First-principles data

- Lu2S3 [Pnma, orthorhombic]: HSE06 computed lowest direct bandgap 1.48 eV, computed band gap with SOC 1.47 eV [lab value: Lu2S3 (R-3c): band gap 3.2 eV]
- BrGdTe [Pmmn, orthorhombic]: r²SCAN+rVV10 computed lowest direct bandgap 1.83 eV, computed band gap with SOC 1.51 eV
- Ca2Na3O6Re [C2/m, monoclinic]: HSE06 computed lowest direct bandgap 1.84 eV
- defect chalcopyrite CdGa2Te4: HSE06 computed lowest direct bandgap 2.02 eV, computed band gap with SOC 1.71 eV, computed minimum direct band gap with spin-orbit coupling 1.71 eV